Calculated properties

Q: What does r²SCAN+rVV10 give for glassy C:H (44 at.% H, ρ = 1.587 g/cm³) (remark: a learned potential made the glass)?
A: The constant-volume specific heat (harmonic approximation, 500 K) is 1.76 kJ/(kg K) and the constant-volume specific heat (harmonic approximation, 600 K) is 2.02 kJ/(kg K).

Task: estimate the DFT-PBEsol result for Ba2TiMnO6 [Fm-3m, cubic] (with the lattice vectors of Ba2ZrMnO6) (remark: without LO-TO splitting).
Answer: highest Γ-point phonon frequency 630 cm⁻¹

Task: estimate the DFT (r2SCAN) result for Ni2IrZn4 [I4/mmm].
Answer: lightness (L*) 82, CIE 1976 a* coordinate -3, CIE b* 8 and chroma (C*_ab) 9

Task: estimate the r²SCAN+rVV10 result for GeSe [R-3m, rhombohedral] (shear strain of +2.4% between the [1-100] and [11-20] directions).
Answer: calculated band-gap energy 0.0 eV
Measurements on unstrained GeSe (Pnma) find a band gap of 1.08 eV (powder, optical reflectance).

Task: estimate the r²SCAN+rVV10 result for P-421c Pd4Se(100) on P-4m2 AlGaAs2(100) [zincblende (110)].
Answer: minimum interfacial distance 2.37 Å

Task: estimate the DFT (r2SCAN) result for BaMg2Zn6 [Immm, orthorhombic].
Answer: per-atom electron population of the occupied Ba(5p) states 6.0, occupied Ba 5p band center relative to the Fermi level -13.85 eV, per-atom electron population of the occupied Zn(3d) states 10 and occupied Zn 3d band center relative to the Fermi level -7.52 eV

Q: What does DFT (r2SCAN) give for NiPt9Sn2 [P4/mmm, tetragonal]?
A: The size of the spin moment per nickel atom with spin-orbit interaction included is 1.31 μ_B and the net spin magnetisation including spin-orbit coupling is 2.23 μB per formula unit.

Q: What does r²SCAN+rVV10 give for C24H31BN9Tl [R3m, rhombohedral]?
A: The per-atom electron population of the occupied C(2p) states is 2.9, the mean energy of the filled carbon 2p states measured from the valence band edge is -4.42 eV, the per-atom electron population of the occupied N(2p) states is 3.4, the mean energy of the filled nitrogen 2p states measured from the valence band edge is -3.78 eV, the per-atom electron population of the occupied H(1s) states is 0.8 and the mean energy of the filled hydrogen 1s states measured from the valence band edge is -5.25 eV.

Task: estimate the r²SCAN with HSE06 band edges result for a selenium vacancy in Mg2GeSe4 [Pnma, orthorhombic] (on the 8d position, fractional coordinates 0.17, 0.52, 0.25) (remark: further charges may be stable).
Answer: no. of unpaired e⁻ (charge +2) 0.00, no. of unpaired e⁻ (charge +1) 1 and no. of unpaired e⁻ (charge 0) 0.00

Task: estimate the SevenNet-l3i5 (machine-learned potential) result for Cd2Hg2Se3Te [P3m1].
Answer: minimum optical phonon frequency ω_min at the Γ point (imaginary modes negative) 19.96 cm⁻¹

Task: estimate the hybrid DFT (HSE06) result for In on Cd's site in Cd2GeSiP4 [I-4] (site 2a at 0 0 0).
Answer: (+1/0) thermodynamic transition level above the valence band edge 2.05 eV and donor ionization energy (+1/0) 0.03 eV

Task: estimate the DFT (r2SCAN) result for TiCuPt [P63/mmc, hexagonal] (with the lattice vectors of TiIrPt).
Answer: electronic DOS in a window of about ±0.2 eV centered on the Fermi energy 0.750 states/eV per atom, unscreened plasma energy averaged over polarisation directions 4.915 eV, Drude plasma frequency for light polarized in the basal plane 3.954 eV, bare c-axis plasma frequency ω_p,c 6.419 eV, orientation-averaged ρλ product 9.233 10⁻¹⁶ Ω m² and basal-plane ρλ 13.40 10⁻¹⁶ Ω m²

Q: What does DFT (r2SCAN) give for SrPt3Al2 [P6/mmm, hexagonal]?
A: The unscreened Drude plasma frequency ħω_p is 5.75 eV, the smallest principal value of unscreened ħω_p is 3.41 eV, the position of the lowest plasmon resonance is 14.47 eV, the LSPR quality factor −ε′/ε″ (λ = 633 nm) is 0.94 and the solar energy absorption of an opaque layer is 30 %.

Q: What does r²SCAN+rVV10 give for a tetragonal NbAs (001)/cubic YIr2 (100) junction?
A: The minimum interfacial distance is 2.41 Å and the contact potential across the interface is -0.481 eV.

Q: What does DFT (r2SCAN) give for a (20-21) slab of CaNi4B [P6/mmm, hexagonal] (spin polarization neglected)?
A: The E_surf is 1.9 J m-2.

Q: What does DFT (r2SCAN) give for L12 Mn3Ir [Pm-3m] (at 300 K) (remark: These force constants put the top of the spectrum at 283 cm⁻¹, where frozen waves give 303, so the fit is doubtful)?
A: The median mean free path (MFP) of heat-conducting phonons is 18 nm, the median group velocity of heat-carrying phonons is 2.3 km s⁻¹ and the median phonon lifetime (heat-carrying modes) is 7.7 ps.

Task: estimate the r²SCAN + SOC result for mobile holes (h⁺) in IrPTe [Pbca, orthorhombic] (remark: The undoped crystal's own electrons and holes change the coefficient by 10 μV/K or more up to 10¹⁸ per cm³ at 900 K, and the second set's often at heavier doping and lower temperature too. Those values hang on the gap, and on giving electrons and holes the same relaxation time. r2SCAN usually makes a gap too narrow. HSE06 gives these bands a gap of 1.54 eV).
Answer: maximum S²σ/τ at room temperature 14 ×10¹⁰ W/(m K² s), maximum S²σ/τ at 600 K 32 ×10¹⁰ W/(m K² s) and maximum S²σ/τ at 900 K 42 ×10¹⁰ W/(m K² s)

Q: What does DFT-PBEsol give for Rb2K2CdSb2 [R-3m]?
A: The C13 is 5.25 GPa, the C33 is 30.51 GPa, the C44 is 3.41 GPa, the ν_H is 0.293, the v_L (polycrystal) is 2.542 km s⁻¹ and the shear sound speed (polycrystalline) is 1.376 km s⁻¹.

Q: What does PET-MAD-S 1.6 (machine-learned potential) give for SrIn5 [P6/mmm, hexagonal]?
A: The minimum optical phonon frequency ω_min at the Γ point (imaginary modes negative) is 45.55 cm⁻¹.

Q: What does DFT (r2SCAN) give for a (001) slab of MoFe2B4 [Immm, orthorhombic] (top layer Fe, then B)?
A: The E_surf is 2.2 J m-2.

Q: What does DFT (r2SCAN) give for Pd4Au2Bi3 [C2/m]?
A: The N_4d(E_F) of Pd in states/(eV·Pd atom) is 0.18, the N_5d(E_F) of Au in states/(eV·Au atom) is 0.062, the N_6s(E_F) of Bi in states/(eV·Bi atom) is 0.042 and the N_6p(E_F) of Bi in states/(eV·Bi atom) is 0.37.

Q: What does DFT (r2SCAN) give for a neutral tungsten vacancy in Ba3WN4 [Pbca, orthorhombic] (W-rich chemical potentials)?
A: The net moment change is 0.0 μ_B.

Task: estimate the DFT (r2SCAN) result for LiYSiO4 [P21/c, monoclinic] (T = 600 K).
Answer: κ_L ∥ a (within one 100 nm grain) 3.4 W/m-K, intragrain lattice thermal conductivity along b for a grain size of 100 nm 2.8 W/m-K and κ_L along c in a single 100 nm grain 2.6 W/m-K

Q: What does DFT (r2SCAN) give for Ba3Sn2Ge2 [Immm, orthorhombic]?
A: The reflectivity at 450 nm is 47 %, the reflectivity at 550 nm is 40 %, the reflectivity at 633 nm is 34 % and the reflectivity at 650 nm is 34 %.